DFT results

MoNi4Cu2 in Cmmm
functional: DFT (r2SCAN)
ħω_p: 4.85 eV
root mean square (RMS) electron velocity on the Fermi surface: 3.84 ×10⁵ m/s
resistivity–mean free path product (ρλ): 8.71 ×10⁻¹⁶ Ω m²
minimum unscreened plasma frequency: 3.37 eV
largest intraband plasma frequency: 6.44 eV
ρλ product along the best axis: 5.25 ×10⁻¹⁶ Ω m²

orthorhombic PdCu4Ag in Cmmm
functional: DFT (r2SCAN)
worst-axis resistivity scaling figure of merit ρ0 × λ: 10.4 ×10⁻¹⁶ Ω m²

monoclinic Cs2OTe2 in Cc, (111) face
functional: r2SCAN+rVV10
remark: perhaps lowered by a distortion
surface formation energy: 0.21 J/m^2

monoclinic Zn2Sn2P3Sb in C2
functional: hybrid DFT (HSE06)
volume: 24.8 Å³ per atom

tetragonal NbPtSi in P4/nmm
functional: MACE-MPA-0 (machine-learned potential)
elastic modulus C44: 78.83 GPa
Hill-averaged Poisson ratio: 0.350
vL (polycrystal): 5.383 km/s
transverse elastic wave velocity in the polycrystal: 2.584 km/s
elastic-constant Debye temperature TD: 346.0 K

monoclinic Sc2Zr3Ru2 in C2/m, ruthenium-99 Mössbauer spectra
functional: DFT (r2SCAN)
Ru isomer shift relative to Ru metal: 0.23 mm/s
Ru quadrupole coupling constant: -0.33 mm/s
principal component of the electric field gradient at the ruthenium site: -4.22 ×10²¹ V/m²
ηQ(Ru): 0.67

amorphous Si36Al32Ti25P7 oxide
functional: r2SCAN+rVV10
remark: a learned potential made the glass
volumetric mass density: 2.85 g/cc

C11H12FIN4O3 in P1
functional: r2SCAN+rVV10
conduction-band density-of-states effective mass: 3.5 m_0
effective density of states at the conduction band edge at 300 K: 1.6e+20 cm⁻³
splitting between the lowest and second-lowest conduction bands: 0.57 eV
mh*: 3.0 m_0
density of states effective mass of holes: 3.2 m_0
Nv at 300 K: 1.4e+20 cm⁻³

monoclinic AgSnO(PO4) in C2/c, nitrogen-for-oxygen substitution (N_{O}), 8f lattice site located at 0.09, 0.22, 0.63
functional: r2SCAN with HSE06 band edges
0–0 transition energy for electron capture starting from charge state 0: 1.37 eV
Franck-Condon shift dFC for capture of an electron by a center of charge 0: 0.82 eV
average vibrational quantum for electron capture by a centre of charge 0: 72 meV
HR factor S, lower limit (e⁻ capture, charge state 0): 11.5
classical electron capture barrier ΔEb (initial charge 0): 0.09 eV

tetragonal CaPaNb2O8 in I-4
functional: hybrid DFT (HSE06)
maximum absolute local magnetic moment on Pa (atomic-sphere integration): 0.82 Bohr magnetons

monoclinic scandium vanadate (ScVO4) in P2/c
functional: DFT (r2SCAN)
elastic stiffness constant C44: 46.4 GPa
elastic stiffness constant C55: 81.7 GPa
elastic stiffness constant C66: 26.8 GPa
elastic stiffness constant C15: 14.4 GPa
elastic stiffness constant C25: -36.9 GPa
elastic stiffness constant C35: -12.6 GPa

indium oxybromide/Mo0.5W0.5Se2 van der Waals heterostructure
functional: r2SCAN+rVV10
areal binding energy: 12.6 meV Å⁻²
interface spacing: 3.50 Å
interface dipole potential step: -0.00465 eV

tetragonal Fr2MoF6 in I4/mmm
functional: r2SCAN+U
width of the fully spin-polarized energy window below the VBM: 2.81 eV
CBM offset between the two spin channels: 1.07 eV

rhombohedral In2Ga4AlAs7 in R3m
functional: hybrid DFT (HSE06)
computed smallest direct gap: 0.858 eV

Ge3O4 in P42/mbc, C on O's site, site 8h at 0.1 0.62 0, in the growth that favours it most
functional: r2SCAN with HSE06 band edges
remark: further charges may be stable
defect formation energy of the 0 charge state for EF at the valence band edge: 3.42 eV
defect formation energy of the -1 charge state for EF at the valence band edge: 4.11 eV
defect formation energy of the -2 charge state for EF at the valence band edge: 5.70 eV

orthorhombic Zr4N4BrClI2 in Fmm2
functional: r2SCAN+D3(BJ)
volume: 22.5 Å³ per atom

orthorhombic Y2CoRu3P4 in C222, biaxially strained by +1% in the (001) plane
functional: PET-OMat-S (machine-learned potential)
frequency of the lowest Γ-point optical mode (negative values denote imaginary frequencies): 88.36 cm-1

Pd5Zn2Al in Pbam
functional: DFT (r2SCAN)
electronic DOS at the Fermi energy: 0.25 per eV per atom

tetragonal Ca4PdAg in P4/mcc
functional: DFT (r2SCAN)
shortest Ca–Pd distance: 3.07 Å
shortest Ca–Ag distance: 3.23 Å

orthorhombic Nb12ZnGa3 in Pmmm
functional: DFT (r2SCAN)
worst-axis resistivity scaling figure of merit ρ0 × λ: 10.3 ×10⁻¹⁶ Ω m²

trigonal HgInSBr in P3m1
functional: r2SCAN+rVV10
absolute value of the nuclear quadrupole coupling constant of sulfur: 9.16 MHz
highest S NQR frequency: 4.58 MHz
principal component of the electric field gradient at the bromine site: 2.52 ×10²¹ V/m²
ηQ(Br): 0.00
absolute value of the nuclear quadrupole coupling constant of bromine: 18.8 MHz
highest Br NQR frequency: 9.41 MHz

trigonal Ba3Fe2NpO9 in P-3m1
functional: r2SCAN+U shifted to the HSE06 gap
static refractive index n(0): 2.20
high-frequency relative permittivity: 4.86
refractive index at 589 nm: 2.29
long-wavelength birefringence: 0.006
birefringence Δn at 589 nm: 0.008
Abbe no.: 19

hexagonal RbZnBe3F9 in P-6c2, beryllium interstitial (Be_{i}), growth conditions giving the lowest defect formation energy
functional: r2SCAN with HSE06 band edges
remark: further charges may be stable
defect formation energy of the +2 charge state for EF at the valence band edge: -7.13 eV
defect formation energy of the +1 charge state for EF at the valence band edge: -1.48 eV
defect formation energy of the 0 charge state for EF at the valence band edge: 7.13 eV

tetragonal MnCrTiO6 in P4_2nm
functional: r2SCAN+U shifted to the HSE06 gap
computed absorption onset relative to the band gap: 0.03 eV
threshold energy for direct absorption of 10 per micrometer: 2.01 eV
589 nm absorption coefficient due to k-conserving transitions: 12 per μm
ideal PCE at 0.5 μm absorber thickness (direct transitions only): 26.4 %

orthorhombic Al2S2Se in Imm2
functional: DFT (LDA)
heat of formation: -1.04 eV atom⁻¹

C15 LuRh2
functional: hybrid DFT (HSE06)
volume: 17.0 Å³ per atom
lab value: volume = 17.04 Å³/atom (diffraction)

C10H12O4 in P21/c
functional: r2SCAN+rVV10
effective hole mass parallel to b: 5.7 m_0
hole mass 2° off the bc-plane normal: 8.4 m_0
hole effective mass mh* at 2° from [001]: 26 m_0

monoclinic Sr2Ca3Ag4 in P2_1/c
functional: DFT (r2SCAN)
worst-axis resistivity scaling figure of merit ρ0 × λ: 31.0 ×10⁻¹⁶ Ω m²

CsAlVF6 in Imma
functional: r2SCAN+U shifted to the HSE06 gap
threshold energy for direct absorption of 1 per micrometer: 4.85 eV
computed absorption onset relative to the band gap: 1.36 eV
threshold energy for direct absorption of 10 per micrometer: 10.02 eV
589 nm absorption coefficient due to k-conserving transitions: 0.00 per μm
ideal PCE at 0.5 μm absorber thickness (direct transitions only): 0.0 %

trigonal LiSbTeO6 in P-31c
functional: r2SCAN's bands fitted to HSE06's (with spin-orbit coupling)
HSE06 band gap of the underlying bands, including spin–orbit coupling: 4.36 eV

tetragonal HfTe4 in P4/mcc
functional: DFT (r2SCAN)
λep: 0.17
relative contribution of the three lowest phonon branches to λ: 33 %
critical temperature for superconductivity: 0.00 K
anisotropic Tc: 0.00 K
γ (with electron-phonon mass enhancement): 1.6 mJ/(K² mol of formula units)
electronic density of states N(EF) for both spin directions: 0.12 per eV per atom

monoclinic OsBrCl6 in C2/c
functional: r2SCAN+rVV10
electron band mass: 29.00 m_0